DFT results

WNi4Pd (space group F-43m) by DFT-r2SCAN → energy above hull (E_hull) 35 meV per atom, E_coh 5.14 eV atom⁻¹, total density of states (TDOS) at EF 0.77 per eV per atom, bare Sommerfeld coefficient 10.92 mJ/(mol K²), ρ 12.33 g/cc, heat of formation with spin-orbit effects included -0.023 eV atom⁻¹
TiGeSb (space group #129) by DFT-r2SCAN → energy above hull (E_hull) 0.0 meV per atom, E_coh 4.15 eV atom⁻¹, total density of states (TDOS) at EF 0.41 per eV per atom, bare Sommerfeld coefficient 2.91 mJ/(mol K²), ρ 7.13 g/cc, heat of formation with spin-orbit effects included -0.443 eV atom⁻¹
Y3Ni2Ga7 (space group #65) by DFT-r2SCAN → energy above hull (E_hull) 25 meV per atom, E_coh 4.13 eV atom⁻¹, total density of states (TDOS) at EF 0.44 per eV per atom, bare Sommerfeld coefficient 12.4 mJ/(mol K²), ρ 6.61 g/cc
Hf3Mo3AsP2 (space group P-62m) by DFT-r2SCAN → energy above hull (E_hull) 76 meV per atom, E_coh 5.95 eV atom⁻¹, total density of states (TDOS) at EF 0.37 per eV per atom, bare Sommerfeld coefficient 7.83 mJ/(mol K²), ρ 11.01 g/cc, heat of formation with spin-orbit effects included -0.883 eV atom⁻¹
Sc2AgZn3 (space group #69) by DFT-r2SCAN → energy above hull (E_hull) 34 meV per atom, E_coh 2.90 eV atom⁻¹, total density of states (TDOS) at EF 0.51 per eV per atom, bare Sommerfeld coefficient 7.14 mJ/(mol K²), ρ 6.19 g/cc
LaAuZnIn (space group #216) by DFT-r2SCAN → energy above hull (E_hull) 88 meV per atom, E_coh 3.40 eV atom⁻¹, total density of states (TDOS) at EF 0.42 per eV per atom, bare Sommerfeld coefficient 4.00 mJ/(mol K²), ρ 9.46 g/cc, heat of formation with spin-orbit effects included -0.603 eV atom⁻¹
Ba2Ge2Bi (space group P4/mbm) by r2SCAN+rVV10 → energy above hull (E_hull) 114 meV per atom, E_coh 3.74 eV atom⁻¹, total density of states (TDOS) at EF 0.33 per eV per atom, bare Sommerfeld coefficient 3.95 mJ/(mol K²), ρ 6.55 g/cc, heat of formation with spin-orbit effects included -0.716 eV atom⁻¹
Ca3AuSi2 (space group P21/c) by DFT-r2SCAN → energy above hull (E_hull) 80 meV per atom, E_coh 3.78 eV atom⁻¹, total density of states (TDOS) at EF 0.34 per eV per atom, bare Sommerfeld coefficient 4.86 mJ/(mol K²), ρ 4.10 g/cc, heat of formation with spin-orbit effects included -0.621 eV atom⁻¹
YCo3Si2 (space group #191) by DFT-r2SCAN → energy above hull (E_hull) 46 meV per atom, E_coh 5.19 eV atom⁻¹, total density of states (TDOS) at EF 0.40 per eV per atom, bare Sommerfeld coefficient 5.64 mJ/(mol K²), ρ 6.67 g/cc
Pd3Pt2In (space group P21/m) by DFT-r2SCAN → energy above hull (E_hull) 23 meV per atom, E_coh 4.67 eV atom⁻¹, total density of states (TDOS) at EF 0.79 per eV per atom, bare Sommerfeld coefficient 11.10 mJ/(mol K²), ρ 14.52 g/cc, heat of formation with spin-orbit effects included -0.313 eV atom⁻¹
Ti5Te6Se2 (space group #12) by r2SCAN+rVV10 → energy above hull (E_hull) 6 meV per atom, E_coh 4.45 eV atom⁻¹, total density of states (TDOS) at EF 0.37 per eV per atom, bare Sommerfeld coefficient 11.4 mJ/(mol K²), ρ 5.97 g/cc, heat of formation with spin-orbit effects included -0.983 eV atom⁻¹
FeNi2PdN (space group #123) by DFT-r2SCAN → energy above hull (E_hull) 0.0 meV per atom, E_coh 4.70 eV atom⁻¹, total density of states (TDOS) at EF 0.60 per eV per atom, bare Sommerfeld coefficient 7.05 mJ/(mol K²), ρ 8.89 g/cc
TaMn12 (space group #42) by DFT-r2SCAN → energy above hull (E_hull) 138 meV per atom, E_coh 3.47 eV atom⁻¹, total density of states (TDOS) at EF 0.63 per eV per atom, bare Sommerfeld coefficient 19.4 mJ/(mol K²), ρ 7.77 g/cc, heat of formation with spin-orbit effects included 0.118 eV atom⁻¹
TaSe2 (space group P-6m2) by r2SCAN+rVV10 → energy above hull (E_hull) 0.0 meV per atom, total density of states (TDOS) at EF 0.45 per eV per atom, bare Sommerfeld coefficient 3.18 mJ/(mol K²), ρ 8.42 g/cc, heat of formation with spin-orbit effects included -0.935 eV atom⁻¹; vs experiment: density = 8.665 g/cm³ (4Ha); TaSe2 (P63/mmc): Sommerfeld coefficient = 4.5 mJ/(mol K²) (with the Fermi surface partly gapped by charge-density waves, from the heat capacity)
Cs2NaAu2 (space group #15) by DFT-r2SCAN → energy above hull (E_hull) 30 meV per atom, E_coh 2.14 eV atom⁻¹, total density of states (TDOS) at EF 0.35 per eV per atom, bare Sommerfeld coefficient 4.10 mJ/(mol K²), ρ 5.92 g/cc, heat of formation with spin-orbit effects included -0.251 eV atom⁻¹
Ba5Sn4 (space group #12) by DFT-r2SCAN → energy above hull (E_hull) 27 meV per atom, E_coh 3.38 eV atom⁻¹, total density of states (TDOS) at EF 0.19 per eV per atom, bare Sommerfeld coefficient 3.96 mJ/(mol K²), ρ 5.20 g/cc, heat of formation with spin-orbit effects included -0.798 eV atom⁻¹